Calculated properties

According to r²SCAN+D4, LiBiGeTe3 (space group P3m1) has a ρ_calc of 6.42 g/cm3 and an energy relative to competing phases of 46 meV/atom. At the DFT (PBEsol) level, Cr2TaNb2N5 (space group P1) shows a ρ_calc of 9.214 g/cm3, a mean nearest-neighbor separation of 2.056 Å, a unit cell dimension a of 5.254 Å, a unit cell dimension b of 6.070 Å, a unit-cell parameter c of 6.732 Å and a ⟨dNN⟩ (Ta site, 6-fold coordination) of 2.146 Å. At the r2SCAN meta-GGA level, Al2ZnGeN4 (space group I-42m, #121) shows a ρ_calc of 4.74 g/cm3 and a crystal binding energy relative to isolated atoms of 4.94 eV/atom. According to r²SCAN+rVV10, amorphous Ge–Te–S (19 at.% Ge, 74 at.% Te and 7 at.% S) (remark: a learned potential made the glass) has a density d of 5.24 g/cm3. According to r2SCAN meta-GGA, PdInF5 (space group C2) has a ρ_calc of 5.28 g/cm3, an energy relative to competing phases of 15 meV/atom and a crystal binding energy relative to isolated atoms of 3.75 eV/atom. According to r2SCAN meta-GGA, SrCuGe2Si (space group I4mm) has a ρ_calc of 5.622 g/cm3, a mean nearest-neighbor separation of 2.608 Å, a unit cell dimension a of 4.390 Å, a unit-cell parameter c of 9.948 Å and a ⟨dNN⟩ (Cu site, 5-fold coordination) of 2.478 Å. According to optB88-vdW, Ge3Te4 (space group R-3m, #166) has a ρ_calc of 6.11 g/cm3, an energy relative to competing phases of 39 meV/atom and a density of states at the Fermi energy of 0.69 per eV per atom. According to r2SCAN meta-GGA, Na8Al6H2Si6O27 (space group P1) has a ρ_calc of 2.36 g/cm3 and a crystal binding energy relative to isolated atoms of 5.56 eV/atom. According to r²SCAN+rVV10, amorphous silicon boron lanthanum oxide (B/(Si+B+La) = 0.17, La/(Si+B+La) = 0.15) (remark: a learned potential made the glass) has a density d of 2.87 g/cm3. According to r2SCAN meta-GGA, Sr5Ga2 (space group C2/c) has a ρ_calc of 3.38 g/cm3, an energy relative to competing phases of 13 meV/atom, a crystal binding energy relative to isolated atoms of 2.38 eV/atom and a density of states at the Fermi energy of 0.53 per eV per atom. At the r2SCAN meta-GGA level, Zr2LiS3 (space group P31, #144) shows a ρ_calc of 4.54 g/cm3, an energy relative to competing phases of -3 meV/atom, a crystal binding energy relative to isolated atoms of 5.43 eV/atom and a density of states at the Fermi energy of 0.06 per eV per atom. According to r²SCAN+rVV10, AlInS2 (space group Cc, #9) has a ρ_calc of 3.47 g/cm3, an energy relative to competing phases of 79 meV/atom and a crystal binding energy relative to isolated atoms of 4.07 eV/atom. At the r2SCAN meta-GGA level, In2Ni3Sb (space group P3m1, #156) shows a ρ_calc of 8.54 g/cm3, a crystal binding energy relative to isolated atoms of 3.74 eV/atom and a density of states at the Fermi energy of 0.438 per eV per atom. At the r2SCAN meta-GGA level, AlGa3N3As (space group Pm, #6) shows a ρ_calc of 5.410 g/cm3, a mean nearest-neighbor separation of 2.009 Å, a unit cell dimension a of 5.481 Å, a unit cell dimension b of 3.354 Å, a unit-cell parameter c of 5.897 Å and an angle between the a and c axes of the conventional cell of 90.53 deg. According to r2SCAN meta-GGA, TmNiGe3 (space group Cmmm) has a ρ_calc of 8.48 g/cm3. At the r2SCAN meta-GGA level, V2Mn2C3 (space group Cmcm) shows a ρ_calc of 6.18 g/cm3, a crystal binding energy relative to isolated atoms of 5.76 eV/atom and a density of states at the Fermi energy of 0.513 per eV per atom. According to DFT (PBEsol), wurtzite cadmium selenide has a ρ_calc of 5.624 g/cm3, a mean nearest-neighbor separation of 2.636 Å, a unit cell dimension a of 4.309 Å, a unit-cell parameter c of 7.030 Å and a min. NN distance for Cd of 2.636 Å. When it is measured, the density is 5.74 g/cm³ (300 K) and a = 6.05 Å. According to r²SCAN+rVV10, amorphous As–Se–S (28 at.% As, 21 at.% Se and 51 at.% S) (remark: a learned potential made the glass) has a volumetric mass density of 3.246 g/cm3, a Young's modulus of elasticity of 13.563 GPa, an average number of nearest neighbors per atom of 2.280, an average bond length d_avg of 2.277 Å and an E_form of -0.007 eV/atom. At the r²SCAN+rVV10 level, plutonyl sulfate (PuO2(SO4)) (space group C2/m, #12) shows a ρ_calc of 5.25 g/cm3, an energy relative to competing phases of 6 meV/atom and a crystal binding energy relative to isolated atoms of 5.10 eV/atom. According to r2SCAN meta-GGA, zirconium digermanide (ZrGe2) (space group Cmcm, #63) has a ρ_calc of 7.177 g/cm3, a mean nearest-neighbor separation of 2.678 Å, a unit cell dimension a of 3.810 Å, a unit cell dimension b of 15.24 Å, a unit-cell parameter c of 3.770 Å and an average distance between Zr and its 10 nearest neighbours of 2.899 Å. In experiments on it, a = 3.789, b = 14.975, c = 3.761 Å (cell quoted from the structure determination in Acta Cryst. 10, on the paper's own axes). At the r²SCAN+U level, CoBiBa2O5 (space group Pna21, #33) shows a ρ_calc of 6.66 g/cm3 and an energy relative to competing phases of 15 meV/atom. According to r2SCAN meta-GGA, NiTc2Hf3 (space group P4/mmm, #123) has a ρ_calc of 13.03 g/cm3, an energy relative to competing phases of -10 meV/atom, a crystal binding energy relative to isolated atoms of 6.58 eV/atom and a density of states at the Fermi energy of 0.41 per eV per atom. At the r²SCAN+rVV10 level, BiBeLi (space group P63mc, #186) shows a ρ_calc of 6.80 g/cm3, an energy relative to competing phases of 149 meV/atom and a crystal binding energy relative to isolated atoms of 2.81 eV/atom. According to r²SCAN+rVV10, amorphous Ge–Sb–Te–Se (17 at.% Ge, 51 at.% Sb, 6 at.% Te and 26 at.% Se) (remark: a learned potential made the glass) has a volumetric mass density of 5.647 g/cm3, a Young's modulus of elasticity of 30.365 GPa, an average number of nearest neighbors per atom of 3.000, an average bond length d_avg of 2.729 Å and an E_form of -0.002 eV/atom. At the r2SCAN meta-GGA level, CoTbC2 (space group Amm2, #38) shows a ρ_calc of 8.37 g/cm3, an energy relative to competing phases of 9 meV/atom and a density of states at the Fermi energy of 0.34 per eV per atom. At the r2SCAN meta-GGA level, InZn2Sc (space group Cmcm, #63) (remark: elastically unstable) shows a ρ_calc of 6.64 g/cm3. At the r²SCAN+rVV10 level, InNaSe2 (space group R-3m, #166) shows a ρ_calc of 5.20 g/cm3, an energy relative to competing phases of -62 meV/atom and a crystal binding energy relative to isolated atoms of 3.30 eV/atom. At the r2SCAN meta-GGA level, Ni–Au–B glass (61 at.% Ni, 22 at.% Au and 17 at.% B) (remark: a learned potential made the glass; the alloy has partly unmixed) shows a density d of 11.6 g/cm3. At the r²SCAN+rVV10 level, amorphous Si–Te (18 at.% Si and 82 at.% Te) (remark: a learned potential made the glass) shows a density d of 5.05 g/cm3. According to r2SCAN meta-GGA, Zr35La (space group P-6m2, #187) has a ρ_calc of 6.57 g/cm3, an energy relative to competing phases of 21 meV/atom, a crystal binding energy relative to isolated atoms of 5.62 eV/atom and a density of states at the Fermi energy of 0.84 per eV per atom. According to r2SCAN meta-GGA, RhFeO4 (space group Cmmm, #65) has a ρ_calc of 6.22 g/cm3 and a crystal binding energy relative to isolated atoms of 4.71 eV/atom. At the r2SCAN meta-GGA level, Ir2Co3La8 (space group C2/m, #12) shows a ρ_calc of 7.29 g/cm3.